DFT results

crystal; space group; method; average volume per atom [Å3/atom]; experimental value
Ca2RuO3Cl; Pc; r2SCAN+rVV10; 14.2; -
NbNBr₂; Imm2; r2SCAN+D4; 24.6; -
rubidium niobate (RbNbO₃); P4/mbm; r2SCAN+rVV10; 13.5; RbNbO3 (P-1): volume = 17.24 Å³/atom (diffraction)
Na2CaTl; P4mm; r2SCAN+rVV10; 32.7; -
barium hexafluorotitanate (BaTiF₆); R3̄m; WC; 14.1; -
potassium oxide (K₂O); Fm3̄m; HSE06+D3; 20.2; volume = 22.22 Å³/atom (diffraction)
AuAlS2; R-3m; vdW-DF-cx; 19.2; -
Al₂Ni₉O₁₂; C2/m; r2SCAN+U; 9.2; -